Calculations on Pb5S2I6 (space group C2/m) with r2SCAN shifted to the HSE06 gap + SOC yield a computed absorption threshold measured from the band-gap energy of 0.33 eV, a direct optical absorption onset E_onset at 10 μm⁻¹ of 2.60 eV, a linear absorption coefficient (direct transitions, 589 nm) of 0.57 per μm and an ideal PCE at 0.5 μm absorber thickness (direct transitions only) of 16.9 %. With r2SCAN+rVV10, we obtain for PtTiSe4 (space group P2/m) an occupation n_5d per Pt atom of 8.4, an occupied Pt 5d band center relative to the valence band maximum of -4.37 eV, an occupation n_3d per Ti atom of 2.6, an occupied Ti 3d band center relative to the valence band maximum of -3.07 eV, an occupation n_4p per Se atom of 4.4 and an occupied Se 4p band center relative to the valence band maximum of -3.27 eV. With r2SCAN meta-GGA, we obtain for TaNbInB (space group P-3m1) (remark: without LO-TO splitting) a highest optical phonon frequency at Γ of 696 cm⁻¹. Calculations on Np2UCs3S6 (space group C2/m) with r2SCAN+rVV10 yield a density of states at the Fermi energy of 0.13 per eV per atom. Calculations on WTiCrO6 (space group P42nm) (at T = 300 K) with r2SCAN+U yield a cubic anharmonic force as a percentage of the harmonic force at classical thermal displacements of 14, a % of heat-carrying phonon scattering from 4ph processes of 8 and a coherences' conductivity κC as a percentage of total lattice thermal conductivity of 6. With r2SCAN meta-GGA, we obtain for RhYGe2 (space group Immm) a bulk modulus B0 of 122 GPa. Calculations on InSr2O3F (space group P4/nmm) (at the lattice parameters of Ba2InO3F) with vdW-DF3-opt1 yield a computed min. direct gap of 2.484 eV. With r2SCAN meta-GGA, we obtain for GaY3Si3 (space group Imm2) an interband part of Im ε(ω) at a photon energy of 0.5 eV of 37, an interband part of Im ε(ω) at a photon energy of 0.75 eV of 33, an interband part of Im ε(ω) at a photon energy of 1 eV of 24, an interband part of Im ε(ω) at a photon energy of 1.25 eV of 18, an interband part of Im ε(ω) at a photon energy of 1.5 eV of 15 and an interband part of Im ε(ω) at a photon energy of 2 eV of 21. Calculations on La2Si3O9 (space group P63/m) with HSE06 hybrid DFT yield a computed Eg^dir of 6.28 eV and a computed band-gap energy (incl. SOC) of 6.09 eV. With HSE06 + SOC, we obtain for p-type conduction in GaLi (space group Fd-3m) a Seebeck coefficient α for a doping density of 1e+18/cm³ at room temperature of -2 μV/K, a Seebeck coefficient α for a doping density of 1e+19/cm³ at room temperature of -1 μV/K, a Seebeck coefficient α for a doping density of 1e+20/cm³ at room temperature of 9 μV/K and a Seebeck coefficient α for a doping density of 1e+21/cm³ at room temperature of 12 μV/K. Calculations on Cs2P2S6 (space group Immm) with r2SCAN+rVV10 yield a mean atomic volume of 29.4 A^3/atom. Calculations on Pa-3 MgSe2(100) on P212121 GeF2(011) with r2SCAN+rVV10 yield a work of separation of 0.514 J m⁻², a smallest cross-interface atomic separation of 1.98 Å and an interfacial dipole energy of 0.0355 eV. With DFT (PBEsol), we obtain for Ta2NiBa3O9 (space group P-3m1) (remark: in its own antiferromagnetic order) a magnetization M of 0.00 μB per atom. Calculations on 2H-MoS2 with r2SCAN+rVV10 yield a formation energy relative to the convex hull of 5 meV per atom, an atomization energy per atom of 5.04 eV atom⁻¹ and a mass density of 4.86 g/cm^3. In the lab, it shows a cohesive energy of 1488.1 kJ/mol (molybdenite-2H, 298 K, enthalpy of atomisation from thermochemical data) and a density of 5060 kg/m³ (hexagonal, 298 K). With r2SCAN+U, we obtain for NaUI4Br2 (space group C2) a computed Eg^dir of 1.21 eV and a computed band-gap energy (incl. SOC) of 1.06 eV. With r2SCAN meta-GGA, we obtain for AlCo2Ge (space group P4/mmm) a small-sphere absorption in water over the 400–700 nm range of 15 μm²/μm³ and a small-sphere absorption in water over the 700–1350 nm range of 10 μm²/μm³. Calculations on PbTe2 (space group Pa-3) with r2SCAN+rVV10 yield a Pb root mean square displacement (1D RMSD) at 298 K of 0.197 Å and a Te root mean square displacement (1D RMSD) at 298 K of 0.197 Å. Calculations on La8RhGe5 (space group I-4) with r2SCAN meta-GGA yield a 5d-projected local density of states at the Fermi level per eV per lanthanum atom of 0.48, a 4f-projected local density of states at the Fermi level per eV per lanthanum atom of 0.038, a 4d-projected local density of states at the Fermi level per eV per rhodium atom of 0.074, a 4s-projected local density of states at the Fermi level per eV per germanium atom of 0.006 and a 4p-projected local density of states at the Fermi level per eV per germanium atom of 0.15. Calculations on Li2O (space group Pnma) with HSE06 hybrid DFT (remark: doubtful: the differences between the cells may be largely numerical noise or rounding) yield an electron effective mass of 0.77 mₑ. Calculations on AgKSe (space group P4/nmm) with r2SCAN meta-GGA yield a mass density of 4.80 g/cm^3, an E_compound − E_competing phases of 19 meV per atom and an atomization energy per atom of 2.89 eV atom⁻¹. When it is measured, the density is 4.84 g/cm³ (PbFCl type, X-ray density, X-ray diffraction). Calculations on a vanadium dopant on a W site (site 1 of 2) in WCa3O6 (space group R-3) (on 1 of 4 sublattice sites) with DFT (PBEsol) yield an energy of substitution of 2.59 eV. With r2SCAN+rVV10, we obtain for C10H10O4 (space group P-1) a shortest H–O bond length of 1.01 Å, a shortest C–H bond length of 1.08 Å, a shortest C–O bond length of 1.21 Å and a shortest C–C bond length of 1.38 Å. Calculations on InPb2TlCl8 (space group P2/m) with r2SCAN+rVV10 yield a Bader partial charge averaged over Tl sites of 0.76 e, a Bader partial charge averaged over Pb sites of 1.36 e, a Bader partial charge averaged over In sites of 1.76 e and a Bader partial charge averaged over Cl sites of -0.66 e. Calculations on α-Hg3S2Cl2 (space group I213) with HSE06 hybrid DFT yield a computed Eg^dir of 3.15 eV, a computed band-gap energy (incl. SOC) of 3.12 eV and a computed lowest direct bandgap including spin-orbit interaction of 3.13 eV. Measurements on it find an optical gap of 3.2 eV. With r2SCAN meta-GGA, we obtain for RuSbO4 (space group I41md) an electron effective mass of 0.56 mₑ. With r2SCAN+rVV10, we obtain for SrAg5 (0001) [P6/mmm] deposited on Ba2SnO4 (001) [I4/mmm] (remark: this method failed a lab check: work of separation) a work of separation of 0.61 J m⁻². With TM, we obtain for an I dopant on a S site in BiPdS (space group P213) (on 1 of 8 sublattice sites) a near-Fermi-level density of states (DOS, window half-width ≈ 0.4 eV) of 0.358 states/eV per atom. Calculations on Sc2IrGa3 (space group P63/mmc) with r2SCAN meta-GGA yield a real relative permittivity (n² − k²) at 633 nm of 8.1 and an imaginary part of the dielectric constant at a wavelength of 633 nm of 21. Calculations on p-type conduction in Y2Cl3 (space group C2/m) with r2SCAN + SOC (remark: The undoped crystal's own electrons and holes change the coefficient by 10 μV/K or more up to 10¹⁸ per cm³ at 600 K and up to 10²⁰ at 900 K, and the second set's often at heavier doping and lower temperature too. Those values, of which some even have their sign reversed, hang on the gap, and on giving electrons and holes the same relaxation time. r2SCAN usually makes a gap too narrow. HSE06 gives these bands a gap of 1.22 eV) yield a maximum S²σ/τ at room temperature of 9.5 ×10¹⁰ W/(m K² s), a maximum S²σ/τ at 600 K of 8.7 ×10¹⁰ W/(m K² s) and a maximum S²σ/τ at 900 K of 7.1 ×10¹⁰ W/(m K² s). With vdW-DF2, we obtain for L12 Al3Sc an isotropic modulus of rigidity of 61.0 GPa, an isotropic Young's modulus of 145 GPa, an isotropic Poisson's ratio of 0.188, a stiffness matrix element C11 of 164 GPa, a stiffness matrix element C12 of 34.1 GPa and a stiffness matrix element C13 of 34.1 GPa. In the lab, it shows a shear modulus of 68 GPa (L1_2, 298 K), a Young's modulus of 166 GPa (295 K) and a Poisson's ratio of 0.201. With vdW-DF2, we obtain for CsGa6 (space group Pm-3m) a heat of formation of -0.07 eV atom⁻¹. With HSE06 hybrid DFT, we obtain for In2AsB2P5 (space group I-4m2) a computed bandgap energy of 0.00 eV.